Compound; Space group; experimental value; Method; K_0 [GPa]
C16H12N2S2; P2_1/m; -; r2SCAN+rVV10; 15
Yb3Si5; P-62m; -; DFT (r2SCAN); 48
tetragonal Pb2CsBr5; -; bulk modulus = 11.5 GPa (tetragonal layered, high-pressure diffraction); r2SCAN0; 14
ScNi8Ca3O16; Pm; -; DFT (r2SCAN); 197
Al8Fe9Sc2; R-3m; -; DFT (r2SCAN); 123
barium selenate; P2_1/c; -; DFT (r2SCAN); 52
Sr2CdBr6; P-3; -; r2SCAN+rVV10; 36
YNiCu2Zn; Imm2; -; DFT (r2SCAN); 110
2H-silver iron oxide; -; -; r2SCAN+U; 149
Sn3Au4Sb; I4/mmm; -; DFT (r2SCAN); 85
Ga2Si2O7; P2_1/c; -; DFT (r2SCAN); 130
ZnPd3O6; Cmmm; -; PET-OMat-S (machine-learned potential); 172
Cu2V3(P5TeO20)(PO4); P1; -; r2SCAN+U; 95
Ca3Ba8; C2/m; -; DFT (r2SCAN); 10
ZnIr5Sc4; P4/mmm; -; DFT (r2SCAN); 188
HoMnO3; P63cm; -; r2SCAN+U; 172